[DFT-PBEsol] cubic TiPtSi in F-43m: softest optical mode frequency at q = 0 (negative if unstable) = 258.0 cm^-1, average linear CTE at 300 K = 6.274 ppm/°C, mode-averaged Grüneisen parameter at T = 300 K = 1.532, heat capacity Cp at 300 K = 67.14 J/(mol K), entropy at 298.15 K = 78.33 J/(mol K)
[DFT-PBEsol] trigonal CaGaGeH in P3m1: softest optical mode frequency at q = 0 (negative if unstable) = 149.3 cm^-1, average linear CTE at 300 K = 15.62 ppm/°C, basal-plane linear expansion coefficient α⊥ at 300 K = 11.26 ppm/°C, linear thermal expansion coefficient parallel to the c axis at 300 K = 24.34 ppm/°C, mode-averaged Grüneisen parameter at T = 300 K = 1.275, heat capacity Cp at 300 K = 79.00 J/(mol K)
[DFT-PBEsol] SrAgTeF in P4/nmm: softest optical mode frequency at q = 0 (negative if unstable) = 55.44 cm^-1, average linear CTE at 300 K = 20.18 ppm/°C, mode-averaged Grüneisen parameter at T = 300 K = 1.741, heat capacity Cp at 300 K = 98.88 J/(mol K), entropy at 298.15 K = 163.92 J/(mol K)
[DFT-PBEsol] nickeline (nickel arsenide) (NiAs) in P63/mmc: softest optical mode frequency at q = 0 (negative if unstable) = 116.0 cm^-1, average linear CTE at 300 K = 12.12 ppm/°C, basal-plane linear expansion coefficient α⊥ at 300 K = 10.74 ppm/°C, linear thermal expansion coefficient parallel to the c axis at 300 K = 14.87 ppm/°C, mode-averaged Grüneisen parameter at T = 300 K = 1.970, heat capacity Cp at 300 K = 48.74 J/(mol K)
[DFT-PBEsol] zincite (zinc(II) oxide) (ZnO), P = 12 GPa: softest optical mode frequency at q = 0 (negative if unstable) = 71.91 cm^-1, mode-averaged Grüneisen parameter at T = 300 K = -0.172, heat capacity Cp at 300 K = 38.54 J/(mol K), entropy at 298.15 K = 44.68 J/(mol K) [measured: ZnO (P63mc) at ambient pressure: Grüneisen parameter 0.81, heat capacity 41.1 J/(mol K) (298 K), standard entropy 43.64 J/(mol K) (single crystal, 298.15 K, calorimetry)]
[DFT-PBEsol] rutile-type rhodium dioxide (RhO2): softest optical mode frequency at q = 0 (negative if unstable) = 147.8 cm^-1, average linear CTE at 300 K = 3.665 ppm/°C, mode-averaged Grüneisen parameter at T = 300 K = 1.008, heat capacity Cp at 300 K = 53.34 J/(mol K), entropy at 298.15 K = 46.32 J/(mol K) [measured: standard entropy 45.12 J/(mol K) (298.15 K, second-law value from solid-state emf at 850-1050 K)]
[DFT-PBEsol] α-bismuth (Bi), P = 1 GPa: softest optical mode frequency at q = 0 (negative if unstable) = 63.29 cm^-1, average linear CTE at 300 K = 8.042 ppm/°C, mode-averaged Grüneisen parameter at T = 300 K = 0.861, heat capacity Cp at 300 K = 24.99 J/(mol K), entropy at 298.15 K = 55.18 J/(mol K) [measured: Bi (R-3m) at ambient pressure: linear thermal expansion coefficient 13.3 10⁻⁶/K, Grüneisen parameter 1.11 (thermodynamic), heat capacity 25.4 J/(mol K) (273 K, true specific heat at 0 C, calorimetry), standard entropy 56.7 J/(mol K) (298.15 K, evaluated compilation)]
[DFT-PBEsol] hexagonal tantalum diboride (TaB2): softest optical mode frequency at q = 0 (negative if unstable) = 413.0 cm^-1, average linear CTE at 300 K = 6.169 ppm/°C, basal-plane linear expansion coefficient α⊥ at 300 K = 3.264 ppm/°C, linear thermal expansion coefficient parallel to the c axis at 300 K = 11.98 ppm/°C, mode-averaged Grüneisen parameter at T = 300 K = 1.933, heat capacity Cp at 300 K = 50.49 J/(mol K) [measured: linear thermal expansion coefficient 8.2 10⁻⁶/K (300 to 1300 K), linear thermal expansion coefficient 5.85 10⁻⁶/K (polycrystal, in the basal plane, 298 to 1023 K, high-temperature X-ray diffraction), linear thermal expansion coefficient 7.14 10⁻⁶/K (polycrystal, along c, 298 to 1023 K, high-temperature X-ray diffraction), heat capacity 48.12 J/(mol K) (298.15 K)]
[DFT-PBEsol] trigonal SrAl2Si2 in P-3m1: softest optical mode frequency at q = 0 (negative if unstable) = 106.5 cm^-1, average linear CTE at 300 K = 10.73 ppm/°C, basal-plane linear expansion coefficient α⊥ at 300 K = 8.694 ppm/°C, linear thermal expansion coefficient parallel to the c axis at 300 K = 14.79 ppm/°C, mode-averaged Grüneisen parameter at T = 300 K = 1.182, heat capacity Cp at 300 K = 113.15 J/(mol K)
[DFT-PBEsol] hexagonal NaSnAs in P63mc: softest optical mode frequency at q = 0 (negative if unstable) = 33.84 cm^-1, average linear CTE at 300 K = 18.89 ppm/°C, basal-plane linear expansion coefficient α⊥ at 300 K = 13.83 ppm/°C, linear thermal expansion coefficient parallel to the c axis at 300 K = 29.00 ppm/°C, mode-averaged Grüneisen parameter at T = 300 K = 1.086, heat capacity Cp at 300 K = 73.59 J/(mol K)
[PET-OMAD-S (machine-learned potential)] trigonal CSi7 in P3m1: softest optical mode frequency at q = 0 (negative if unstable) = 79.57 cm^-1, heat capacity Cp at 300 K = 154.24 J/(mol K)
[DFT-PBEsol] hexagonal hafnium diboride (HfB2): softest optical mode frequency at q = 0 (negative if unstable) = 452.0 cm^-1, average linear CTE at 300 K = 4.698 ppm/°C, basal-plane linear expansion coefficient α⊥ at 300 K = 4.063 ppm/°C, linear thermal expansion coefficient parallel to the c axis at 300 K = 5.969 ppm/°C, mode-averaged Grüneisen parameter at T = 300 K = 1.369, heat capacity Cp at 300 K = 48.30 J/(mol K) [measured: linear thermal expansion coefficient 6.3 10⁻⁶/K (300 to 1300 K), linear thermal expansion coefficient 5.2 10⁻⁶/K (in the basal plane, 300 K, high-temperature X-ray powder diffraction), linear thermal expansion coefficient 6 10⁻⁶/K (along c, 300 K, high-temperature X-ray powder diffraction), heat capacity 49.45 J/(mol K) (AlB2 type)]
[PET-OMAD-S (machine-learned potential)] trigonal In2PAs in P3m1: softest optical mode frequency at q = 0 (negative if unstable) = 45.82 cm^-1, average linear CTE at 300 K = 5.304 ppm/°C, basal-plane linear expansion coefficient α⊥ at 300 K = 4.555 ppm/°C, linear thermal expansion coefficient parallel to the c axis at 300 K = 6.802 ppm/°C, mode-averaged Grüneisen parameter at T = 300 K = 0.651, heat capacity Cp at 300 K = 93.32 J/(mol K)
[DFT-PBEsol] Na3As in P63/mmc: softest optical mode frequency at q = 0 (negative if unstable) = 57.75 cm^-1, average linear CTE at 300 K = 29.46 ppm/°C, basal-plane linear expansion coefficient α⊥ at 300 K = 35.28 ppm/°C, linear thermal expansion coefficient parallel to the c axis at 300 K = 17.83 ppm/°C, mode-averaged Grüneisen parameter at T = 300 K = 1.301, heat capacity Cp at 300 K = 99.32 J/(mol K) [measured: heat capacity 97.769 J/(mol K) (single crystal, 298.15 K)]
[DFT-PBEsol] CuAu-ordered GaInSb2 in P-4m2: softest optical mode frequency at q = 0 (negative if unstable) = 41.76 cm^-1, average linear CTE at 300 K = 5.866 ppm/°C, mode-averaged Grüneisen parameter at T = 300 K = 0.646, heat capacity Cp at 300 K = 96.40 J/(mol K), entropy at 298.15 K = 167.56 J/(mol K)
[PET-OMAD-S (machine-learned potential)] tetragonal CaRu2P2 in I4/mmm: softest optical mode frequency at q = 0 (negative if unstable) = 163.6 cm^-1, average linear CTE at 300 K = 10.44 ppm/°C, mode-averaged Grüneisen parameter at T = 300 K = 1.335, heat capacity Cp at 300 K = 111.45 J/(mol K), entropy at 298.15 K = 126.45 J/(mol K)
[DFT-PBEsol] gamma-TiAl in P4/mmm, at 6 GPa: softest optical mode frequency at q = 0 (negative if unstable) = 288.3 cm^-1, average linear CTE at 300 K = 7.543 ppm/°C, mode-averaged Grüneisen parameter at T = 300 K = 1.308, heat capacity Cp at 300 K = 45.24 J/(mol K), entropy at 298.15 K = 45.48 J/(mol K) [measured: TiAl (δ) at ambient pressure: standard entropy 52.3 J/(mol K) (298 K); TiAl (L1_0, P4/mmm) at ambient pressure: linear thermal expansion coefficient 11 10⁻⁶/K]
[DFT-PBEsol] orthorhombic SrSn in Cmcm: softest optical mode frequency at q = 0 (negative if unstable) = 56.04 cm^-1, average linear CTE at 300 K = 15.81 ppm/°C, mode-averaged Grüneisen parameter at T = 300 K = 1.405, heat capacity Cp at 300 K = 50.54 J/(mol K), entropy at 298.15 K = 92.20 J/(mol K)
[PET-OMAD-S (machine-learned potential)] RhTe2 in Pa-3: softest optical mode frequency at q = 0 (negative if unstable) = 59.63 cm^-1, average linear CTE at 300 K = 9.062 ppm/°C, mode-averaged Grüneisen parameter at T = 300 K = 1.631, heat capacity Cp at 300 K = 72.99 J/(mol K), entropy at 298.15 K = 114.72 J/(mol K)
[DFT-PBEsol] low quartz (silicon dioxide) (SiO2): softest optical mode frequency at q = 0 (negative if unstable) = 120.5 cm^-1, basal-plane linear expansion coefficient α⊥ at 300 K = 14.30 ppm/°C, mode-averaged Grüneisen parameter at T = 300 K = 0.623, heat capacity Cp at 300 K = 45.51 J/(mol K), entropy at 298.15 K = 44.10 J/(mol K) [measured: linear thermal expansion coefficient 13.71 10⁻⁶/K (quartz, single crystal, in the basal plane, 298 K), Grüneisen parameter 0.68 (quartz), heat capacity 45 J/(mol K) (quartz, 293 K, nominal value of certified reference material), standard entropy 41.84 J/(mol K) (quartz, 298.15 K)]
[DFT-PBEsol] rhombohedral InGaN2 in R-3m: softest optical mode frequency at q = 0 (negative if unstable) = 126.4 cm^-1, average linear CTE at 300 K = 13.15 ppm/°C, basal-plane linear expansion coefficient α⊥ at 300 K = 13.88 ppm/°C, linear thermal expansion coefficient parallel to the c axis at 300 K = 11.70 ppm/°C, mode-averaged Grüneisen parameter at T = 300 K = 2.502, heat capacity Cp at 300 K = 85.68 J/(mol K)
[DFT-PBEsol] tetragonal In2AlP3 in I-4m2: softest optical mode frequency at q = 0 (negative if unstable) = 63.32 cm^-1, average linear CTE at 300 K = 3.930 ppm/°C, mode-averaged Grüneisen parameter at T = 300 K = 0.556, heat capacity Cp at 300 K = 132.30 J/(mol K), entropy at 298.15 K = 171.54 J/(mol K)
[DFT-PBEsol] rhombohedral BeZnSeTe in R3m: softest optical mode frequency at q = 0 (negative if unstable) = 60.93 cm^-1, average linear CTE at 300 K = 7.887 ppm/°C, basal-plane linear expansion coefficient α⊥ at 300 K = 8.105 ppm/°C, linear thermal expansion coefficient parallel to the c axis at 300 K = 7.452 ppm/°C, mode-averaged Grüneisen parameter at T = 300 K = 0.896, heat capacity Cp at 300 K = 88.92 J/(mol K)
[DFT-PBEsol] cubic cobalt arsenic sulfide (CoAsS) in P213: softest optical mode frequency at q = 0 (negative if unstable) = 159.0 cm^-1, average linear CTE at 300 K = 7.653 ppm/°C, mode-averaged Grüneisen parameter at T = 300 K = 1.418, heat capacity Cp at 300 K = 65.22 J/(mol K), entropy at 298.15 K = 65.01 J/(mol K) [measured: CoAsS (cobaltite, Pca21): heat capacity 68.7 J/(mol K)]
[PET-OMAD-S (machine-learned potential)] tetragonal B3N2As in I-4m2: softest optical mode frequency at q = 0 (negative if unstable) = 277.6 cm^-1, average linear CTE at 300 K = 3.425 ppm/°C, basal-plane linear expansion coefficient α⊥ at 300 K = 5.313 ppm/°C, linear thermal expansion coefficient parallel to the c axis at 300 K = -0.351 ppm/°C, mode-averaged Grüneisen parameter at T = 300 K = 0.963, heat capacity Cp at 300 K = 77.52 J/(mol K)
[DFT-PBEsol] tetragonal Ir2CuAl in P4/mmm: softest optical mode frequency at q = 0 (negative if unstable) = 73.25 cm^-1, average linear CTE at 300 K = 8.205 ppm/°C, mode-averaged Grüneisen parameter at T = 300 K = 2.130, heat capacity Cp at 300 K = 95.12 J/(mol K), entropy at 298.15 K = 125.20 J/(mol K)
[PET-OMAD-S (machine-learned potential)] anatase titania (TiO2), P = 5 GPa: softest optical mode frequency at q = 0 (negative if unstable) = 140.2 cm^-1, average linear CTE at 300 K = 1.503 ppm/°C, mode-averaged Grüneisen parameter at T = 300 K = 0.297, heat capacity Cp at 300 K = 55.29 J/(mol K), entropy at 298.15 K = 51.18 J/(mol K) [measured: TiO2 (anatase, I41/amd) at ambient pressure: linear thermal expansion coefficient 10.2 10⁻⁶/K (polycrystal), heat capacity 55.48 J/(mol K) (298 K), standard entropy 49.92 J/(mol K) (298 K); TiO2 (phase not stated) at ambient pressure: Grüneisen parameter 1.72]
[PET-OMAD-S (machine-learned potential)] A15 Mo3Ge in Pm-3n: softest optical mode frequency at q = 0 (negative if unstable) = 134.6 cm^-1, average linear CTE at 300 K = 6.389 ppm/°C, mode-averaged Grüneisen parameter at T = 300 K = 1.723, heat capacity Cp at 300 K = 93.24 J/(mol K), entropy at 298.15 K = 113.00 J/(mol K)
[PET-OMAD-S (machine-learned potential)] tetragonal TiSiC2 in P-4m2: softest optical mode frequency at q = 0 (negative if unstable) = 250.8 cm^-1, average linear CTE at 300 K = 1.977 ppm/°C, mode-averaged Grüneisen parameter at T = 300 K = 0.465, heat capacity Cp at 300 K = 65.88 J/(mol K), entropy at 298.15 K = 53.16 J/(mol K)
[DFT-PBEsol] hexagonal PtCuAl2 in P-6m2: softest optical mode frequency at q = 0 (negative if unstable) = 82.55 cm^-1, average linear CTE at 300 K = 14.05 ppm/°C, basal-plane linear expansion coefficient α⊥ at 300 K = 19.04 ppm/°C, linear thermal expansion coefficient parallel to the c axis at 300 K = 4.070 ppm/°C, mode-averaged Grüneisen parameter at T = 300 K = 2.251, heat capacity Cp at 300 K = 95.64 J/(mol K)
[DFT-PBEsol] CrB-type calcium monosilicide (CaSi): softest optical mode frequency at q = 0 (negative if unstable) = 151.3 cm^-1, average linear CTE at 300 K = 12.75 ppm/°C, mode-averaged Grüneisen parameter at T = 300 K = 1.302, heat capacity Cp at 300 K = 46.92 J/(mol K), entropy at 298.15 K = 56.14 J/(mol K) [measured: heat capacity 46.42 J/(mol K) (orthorhombic, 298.15 K), standard entropy 45.19 J/(mol K) (orthorhombic, 298.15 K)]
[DFT-PBEsol] half-Heusler NbFeBi in F-43m: softest optical mode frequency at q = 0 (negative if unstable) = 181.9 cm^-1, average high-frequency dielectric constant = 26.20, average linear CTE at 300 K = 7.640 ppm/°C, mode-averaged Grüneisen parameter at T = 300 K = 1.762, heat capacity Cp at 300 K = 70.47 J/(mol K), entropy at 298.15 K = 95.34 J/(mol K)